Calculated properties

DFT-r2SCAN gives GdNiC2 (Cc) a bulk modulus of 165 GPa.

DFT-r2SCAN gives TaMoSe4 (P-6m2) a signed spin polarisation of the current (majority +, minority −) of 0.0 %, a smallest unscreened plasma frequency for any polarisation direction of 0.60 eV, a free-carrier plasma frequency along the direction where it is highest of 2.40 eV, a product of bulk resistivity and electron mean free path of 34.1 10⁻¹⁶ Ω m², a resistivity times electron mean free path along the axis where the product is smallest of 23.4 10⁻¹⁶ Ω m² and a highest ρλ among the transport axes of 376.7 10⁻¹⁶ Ω m².

DFT-r2SCAN gives Gd2NiPt (Fm-3m) a maximum local magnetic moment of 7.09 μ_B, a net magnetization of 0.00 T, a modulus of the electron spin polarization P(EF) of 0.0 % and a FM stabilisation energy against the most favourable competing order of -2 meV per magnetic atom.

r²SCAN+rVV10 gives RbCa2ScO4 (Cmmm) a mean atomic volume of 14.1 Å^3/atom.

DFT-PBEsol gives RhPtCuAl3 (P4mm) a softest optical mode frequency at q = 0 (negative if unstable) of 82.78 1/cm.

DFT-HSE06 predicts that Cs2GaF5 (P4/mmm) has a magnetic moment of 0.00 Bohr magnetons per atom.

DFT-PBEsol gives B1 cesium fluoride (at 3 GPa) a lattice parameter a of 5.779 Å, a crystal density of 5.226 g/cm3, an average nearest-neighbor distance of 2.890 Å, a shortest bond length from F to its first coordination sphere of 2.890 Å, a longest F bond length in the first coordination shell of 2.890 Å and a (V − V0)/V0 of -8.687 %. In the lab, CsF (Fm-3m) at ambient pressure shows a density of 4.64 g/cm³ (single crystal). In the lab, CsF (rock-salt, Fm-3m) at ambient pressure shows a = 6.01 Å (298 K).

PBEsol+DMFT at 1200 K predicts that Li9Fe5O14 (C2) (double counting: following, kelvin: 1200) has a minimum of the magnetic-ion character at the VBM and at the CBM (DMFT, 0 if gapless or if the gap is set by a wide band) of 24 %.

GW (G0W0 from PBE) predicts that aluminum arsenide (+0.5% uniaxial strain along [111]) has a calculated energy gap of 2.00 eV. Experimentally, unstrained AlAs (F-43m) has a band gap of 2.23 eV (4 K).

DFT-PBE gives CeCo3B2 (P6/mmm) an elastic shear modulus of 114 GPa and a tensile modulus of 290 GPa.

r²SCAN+rVV10 gives Rb2Pd3Se4 (Fddd) a mean atomic volume of 26.2 Å^3/atom.

PET-MAD, harmonic (on a structure that the potential relaxed and DFT didn't) gives Hf2BeZnB (Amm2) (element: Zn) a frequency of the softest zone-centre optic mode with a machine-learning interatomic potential (negative when imaginary) of 125 1/cm, an ω_max(Γ) (MLIP, no LO-TO splitting) of 729 1/cm, a minimum phonon frequency over cell-doubling q-points with a machine-learned interatomic potential (negative values denote imaginary frequencies) of 70 1/cm, a most negative phonon frequency (MLIP, 0 if no imaginary modes) of 0 1/cm, a highest phonon frequency from a machine-learned interatomic potential of 729 1/cm and an average phonon frequency from a machine-learning interatomic potential of 281 1/cm.

r²SCAN+U gives rock-salt ZnO (Fm-3m) a calculated energy gap of 1.57 eV. In the lab, ZnO (P63mc) shows a band gap of 3.16 eV (powder, diffuse reflectance).

rev-vdW-DF2 gives an ultrathin sheet of beta-gallium(II) sulfide (2 layers) a cleavage energy of 0.27 J/m².

DFT-r2SCAN gives Rb5Na7Lu4F24 (P2) a magnetic moment of 0.00 Bohr magnetons per atom.

DFT-PBEsol predicts that InAl5P6 (P3m1) (on the lattice of InAl5As6) (remark: without LO-TO splitting) has a top zone-centre optical mode of 419 1/cm.

a learned potential, quasi-harmonic to first order, on a structure that the potential relaxed and DFT didn't gives Li5Pd4Zn2Ga7 (C2/m) a direction-averaged linear CTE at 300 K (MLIP) of 20.7 10⁻⁶/K, a MLIP-predicted mode-averaged Gruneisen parameter at T = 300 K of 2.00 and a thermal pressure coefficient at 300 K from a machine-learning potential of 5.35 MPa/K.

the free ion's multiplets gives CeRhCu (Pnma) an effective magnetic moment of the free f ion at 300 K of 2.6 μ_B.

DFT-r2SCAN predicts that Rb5TlS4 (P-42m) has a magnetic moment of 0.00 Bohr magnetons per atom.

DFT-r2SCAN gives lithium magnesium orthosilicate (Pc) a crystal density of 2.64 g/cm3, an energy above the lowest-energy combination of other phases of -24 meV per atom and a cohesive energy per atom of 5.43 eV/atom.

r²SCAN+U gives potassium metatitanate (Cmc21) (no spin) a crystal density of 2.52 g/cm3. In experiments on K2TiO3 (Cmcm), the density is 3.1 g/cm³.

r²SCAN with independent particles and HSE06's gap gives Y2TiSiO7 (Cm) (gap: HSE06, wavelength: 589, thickness: 500) a difference in optical absorption threshold between polarizations of 0.03 eV, an absorption coefficient at 589 nm of 0.00 per μm, an electronic contribution to the relative permittivity at the independent-particle level of 3.27 and a νd of 44.9.

DFT-r2SCAN gives Pt3Bi (Pm-3m) a crystal density of 18.57 g/cm3, a cohesive energy per atom of 4.75 eV/atom and a DOS at EF of 0.872 per eV per atom.

DFT-r2SCAN gives Ba2ScVO6 (Fm-3m) an E_form of -3.22 eV/atom.